Computed values

compound; symmetry; case; functional; remark; result; lab value
rhombohedral Li4Sc3USe8; R-3m; -; r²SCAN; -; "bulk resistivity times mean free path along the axis where the product is largest 562 ×10⁻¹⁶ Ω m²; charge-current spin polarization P_j 98 %"; -
orthorhombic Sr2Sn; Pnma; lithium at an interstitial site (Li_i); HSE06; -; "(0/1+) charge transition level above the VBM 0.59 eV; (0/1+) charge transition level below the CBM 0.00 eV"; -
orthorhombic Fe2AuO; Ima2; -; HSE06; -; calculated bandgap energy 0.0 eV; -
monoclinic calcium pyroniobate; -; -; r²SCAN; -; "average QTAIM charge of Ca 1.63 e; average QTAIM charge of Nb 2.84 e; average QTAIM charge of O -1.28 e"; -
interface between Mg(0001) and B-ended HfB2(0001); -; -; r2SCAN+rVV10; -; "work of separation (WoS) 4.02 J/m^2; adhesion work (no more than twice the surface energy of the metal) 1.33 J/m^2; contact angle (CA) 0 deg; interlayer distance at the interface 1.71 Å"; -
orthorhombic Ni6AgIn4Bi; Imm2; gold incorporated on the nickel sublattice (AuNi) (site 1 of 2), 1 in every 18 substituted; optB86b-vdW; -; electronic density of states near the Fermi level (within about 0.4 eV) 0.542 states/eV per atom; -
monoclinic Ho5V2O12; C2/m; -; HSE06; 4f levels left out; calculated lowest direct bandgap 1.91 eV; -
triclinic C36H34N2NiO6; P-1; -; r2SCAN+rVV10; -; "bandgap pressure coefficient α_P -27.6 meV/GPa; calculated volume deformation potential of the band gap a_V 0.36 eV; calculated V(∂E_g^dir/∂V) 0.89 eV; bulk modulus −V(∂P/∂V) 13.0 GPa"; -
rhombohedral Lu6IrO12; R-3; evaluated at temperature T = 600 K; r²SCAN; -; "frequency at 50% cumulative lattice thermal conductivity 48 cm^-1; frequency at 90% cumulative lattice thermal conductivity 222 cm^-1"; -
cubic Mn2Co21B6; Fm-3m; evaluated at temperature T = 300 K; r²SCAN; -; "frequency at 50% cumulative lattice thermal conductivity 72 cm^-1; frequency at 90% cumulative lattice thermal conductivity 160 cm^-1"; -
Rb4LiCd3F12; Im-3m; -; r²SCAN; -; V/N 16 Å^3/atom; -
orthorhombic ordered In0.5Ga0.5As0.25Sb0.75; Amm2; -; MS1; -; calculated energy gap between occupied and unoccupied states 0.000 eV; -
hexagonal Mn3AlC2; P63/mmc; double counting: fixed, bands: r2scan, kelvin: 600; r2SCAN+DMFT at 600 K with a fixed double counting, paramagnetic; -; "E_g (DMFT, paramagnetic) 0.0 eV; largest long-time local moment (z component, paramagnetic DMFT) 1.70 μB; largest DMFT instantaneous local moment m_inst along the spin quantisation axis 2.44 μB"; -
hexagonal magnesium imide; P6/m; -; r²SCAN; -; "highest phonon frequency ω_max 3463 cm^-1; first moment of the normalized phonon density of states 761 cm^-1; Debye temperature from the mean phonon frequency 1460 K; largest gap in the phonon spectrum 2507 cm^-1; zero-point energy (ZPE) 141.5 meV atom⁻¹; specific heat at constant volume at 298 K 1.18 J/(g K)"; -
tetragonal MgHfNi2Bi2; I-42d; -; r2SCAN shifted to the HSE06 gap; -; "calculated excess of the optical onset over the energy gap 0.17 eV; photon energy at which the direct absorption coefficient reaches 10 μm⁻¹ 0.84 eV; α at 589 nm (direct transitions only) 44 per μm; ideal solar cell efficiency for a 0.5 μm thick absorber with direct absorption only 2.1 %"; -
monoclinic RbBeScSe3; P21/m; -; HSE06; -; calculated bandgap energy 2.5 eV; -
hexagonal TaNi3; P63/mmc; -; SevenNet-0 (machine-learned potential); -; V/N 12 Å^3/atom; TaNi3 (Pmmn): volume = 12.22 Å³/atom (diffraction)
cubic CaAs; Fm-3m; -; LDA; -; calculated bandgap energy 0.0 eV; -
orthorhombic Hf2AuC; Cmcm; -; r²SCAN; -; formation energy from the elements -0.8 eV per atom; -
monoclinic Ru(HF2)F3; C2/c; -; r2SCAN+rVV10; -; formation energy from the elements -1.9 eV per atom; -
orthorhombic In4NAs3; Amm2; neutral missing indium atom (VIn) (next to 2 N), 32-atom supercell, referenced to the pure elements; r²SCAN; -; formation energy E_f 2.7 eV; -
CaRh6Ge3Sb; P-6m2; -; r²SCAN; -; "mean Bader atomic volume of calcium 13.0 Å^3; mean Bader atomic volume of rhodium 17.6 Å^3; mean Bader atomic volume of germanium 14.7 Å^3; mean Bader atomic volume of antimony 15.0 Å^3"; -
Ni8Ge2Sb; C2/m; -; r²SCAN; -; "5s-projected electron count per Sb site in the occupied bands 1.6; occupied Sb 5s band center relative to the Fermi level -10.98 eV; 5p-projected electron count per Sb site in the occupied bands 3.6; occupied Sb 5p band center relative to the Fermi level -5.12 eV"; -
monoclinic CaPtSi; P21/c; Pt_Si–Si_Pt double antisite, charge: 0; r²SCAN; -; formation energy of a close antisite pair 1.65 eV; -
Ca3N2; R32; -; DD-RSH-CAM; -; calculated difference between the lowest direct and fundamental band gaps (E_dir − E_g) in DD-RSH-CAM 0.40 eV; -
orthorhombic Sc5Pd2In4; Pbam; -; r²SCAN; -; "mean Bader atomic volume of scandium 12.4 Å^3; mean Bader atomic volume of palladium 24.9 Å^3; mean Bader atomic volume of indium 29.1 Å^3"; -
TiNiSi-type LaPdSn; -; -; r2SCAN+SOC; -; electronic density of states near the Fermi level (within about 0.4 eV) 0.661 states/eV per atom; -
orthorhombic Y7AuS5; Cmcm; -; r²SCAN; -; "mean Bader atomic volume of yttrium 17.0 Å^3; mean Bader atomic volume of gold 41.3 Å^3; mean Bader atomic volume of sulfur 27.0 Å^3"; -
monoclinic Na2Sc2PaS6; C2/m; -; r²SCAN; -; "ΔE_hull 29 meV atom⁻¹; cohesive energy 5.08 eV per atom; crystallographic density D_x 3.62 g cm⁻³; SOC-corrected formation energy -1.962 eV per atom"; -
triclinic Na2GaTiCl6; P1; -; r2SCAN+U+rVV10; -; V/N 25 Å^3/atom; -
rhombohedral MgZn2Al2O6; R3m; -; r²SCAN; without LO-TO splitting; maximum zone-center phonon frequency (no LO-TO splitting) 745 cm^-1; -
BaS(100)/Mg2Si(110) interface; -; -; r2SCAN+rVV10; -; "work of interfacial separation 0.554 J/m^2; shortest interfacial contact distance 2.55 Å; interface dipole potential -1.60 eV"; -